First-principles data

Experimentally, unstrained WAlO4 (C2/m) has a volume of 9.78 Å³/atom (diffraction). At the rSCAN level, WAlO4 (Cmmm) (+2.4% biaxial strain in the (010) plane) shows a volume of 10.2 Å³ per atom.